DFT results

| formula | space group | system | theory | average volume per atom [Å³/atom] | experiment |
|---|---|---|---|---|---|
| FeCoIr₄ | Cmc2₁, orthorhombic | - | DFT (r2SCAN) | 13.4 | - |
| rocksalt HgTe | Fm3̄m, cubic | - | hybrid DFT (HSE06) | 28.0 | HgTe (F-43m): volume 34.01 Å³/atom (diffraction) |
| HfTi₅C₄ | P3m1, trigonal | at 4 GPa | OFR2 | 12.3 | - |
| Sn5Si2C | P3m1 | at 8 GPa | DFT (r2SCAN) | 23.5 | - |
| FeSi | P2₁/c, monoclinic | - | CHGNet 0.3.0 (machine-learned potential) | 11.0 | - |
| Mg₃In₂Cl₈ | C2/m, monoclinic | - | r2SCAN+rVV10 | 26.9 | - |
| Hf₄AlC₂Se | P6̄m2, hexagonal | - | DFT-PBEsol | 15.9 | - |
| Sc₃CuIn₂ | P4/mmm, tetragonal | - | DFT (r2SCAN) | 20.6 | - |
| Pb₅S₃Se₂ | R3̄m, rhombohedral | - | DFT (LDA) | 26.1 | - |
| RbKNaBi | F4̄3m, cubic | - | MACE-MPA-0 (machine-learned potential) | 36.9 | - |
| Pr₃Cu₂CmO₈ | P4mm, tetragonal | - | DFT (r2SCAN) | 13.8 | - |
| Y₂RuSnSi | C2/m, monoclinic | - | DFT (r2SCAN) | 21.9 | - |